Simulation summary

hexagonal Ni3N was studied in PET-OMat-S (machine-learned potential), where its volume equals 9.8 Å³ per atom. Within r²SCAN+U, FeKO2 in Pbca is found to have a volume of 15.6 Å³ per atom. Experiment gives it a volume of 15.55 Å³/atom (diffraction). Within DFT-r2SCAN, WC in P63/mmc is found to have a volume of 10.3 Å³ per atom. In the lab, WC (P-6m2) shows a volume of 10.32 Å³/atom (diffraction). Within DFT-HSE06, WTiNa2O6 in R3 is found to have a volume of 12.2 Å³ per atom. Within DFT-r2SCAN, AuCsPo in P63/mmc is found to have a volume of 39.5 Å³ per atom. Sn2KBr5 in I4/mcm was studied in r²SCAN+rVV10, where its volume equals 30.8 Å³ per atom. Sc3CuC in Pm-3m was studied in r²SCAN+rVV10, where its volume equals 17.7 Å³ per atom. gamma AlTi (at a pressure of 4 GPa) was studied in DFT-PBE, where its volume equals 15.7 Å³ per atom. YAl2N3 in P-3m1 was studied in DFT-PBEsol, where its volume equals 10.3 Å³ per atom. antiperovskite InSc3N was studied in DFT-r2SCAN, where its volume equals 17.7 Å³ per atom. In the lab, it shows a volume of 17.60 Å³/atom (diffraction). Within DFT-r2SCAN, Ag3TlO4 in Fm-3m is found to have a volume of 15.6 Å³ per atom. LiI in Cmcm was studied in DFT-r2SCAN (remark: doubtful), where its volume equals 31.0 Å³ per atom. In the lab, LiI (Fm-3m) shows a volume of 27.00 Å³/atom (diffraction). Within DFT-PBEsol, B1 MgS (ε_[001] = +3%, uniaxial) is found to have a volume of 17.7 Å³ per atom. Measurements on unstrained MgS (Fm-3m) find a volume of 17.61 Å³/atom (diffraction). Within DFT-r2SCAN, HgZrAs2O8 in C2/m is found to have a volume of 15.8 Å³ per atom. TlF in F-43m was studied in DFT-PBE, where its volume equals 29.2 Å³ per atom. When TlF (Pma2) is measured, the volume is 20.52 Å³/atom (diffraction). NbInZn2O6 in R3 was studied in r²SCAN+rVV10, where its volume equals 11.3 Å³ per atom. Within DFT-r2SCAN, Ti4Nb2O13 in C2/c is found to have a volume of 11.0 Å³ per atom. wurtzite-derived MgGeN2 was studied in DFT-r2SCAN, where its volume equals 11.7 Å³ per atom. Within DFT-PBE, Pb2Rb2S3 in C2/c is found to have a volume of 42.1 Å³ per atom. AlB2-type NbB2 was studied in rev-vdW-DF2, where its volume equals 9.2 Å³ per atom. Within r²SCAN+rVV10, OsSb2 in Pnnm is found to have a volume of 21.4 Å³ per atom. As measured, OsSb2 (Pnnm) has a volume of 21.24 Å³/atom (298 K, diffraction). Within DFT-r2SCAN, M'-TaLuO4 in P2/c (spin polarization neglected) is found to have a volume of 11.9 Å³ per atom. In experiments on TaLuO4 (P2/c), the volume is 11.92 Å³/atom (diffraction). Within DFT-PBEsol, AlB3N4 in P-43m is found to have a volume of 7.0 Å³ per atom. PtMg2Ca in Cmcm was studied in DFT-r2SCAN, where its volume equals 22.7 Å³ per atom. Within r²SCAN+U, FeInF6 in R-3 is found to have a volume of 13.6 Å³ per atom. Within DFT-r2SCAN, PdBiSb in P213 is found to have a volume of 24.5 Å³ per atom. MoZnO4 in P-1 was studied in DFT-r2SCAN, where its volume equals 14.4 Å³ per atom. In the lab, MoZnO4 (P-1) shows a volume of 14.27 Å³/atom (diffraction). PdMg3Sr in P4/mbm was studied in DFT-r2SCAN, where its volume equals 24.9 Å³ per atom. RbSnI3 in Pm-3m was studied in DFT-r2SCAN, where its volume equals 47.7 Å³ per atom. In experiments on RbSnI3 (Pnma), the volume is 41.84 Å³/atom (diffraction). Within DFT-r2SCAN, OsBeSi in Pnma is found to have a volume of 11.9 Å³ per atom. Ta3Ir3Ge2C in P63/mcm was studied in DFT-r2SCAN, where its volume equals 14.5 Å³ per atom. Cu9Li4K2Si5 in P4/nmm was studied in DFT-r2SCAN, where its volume equals 16.6 Å³ per atom.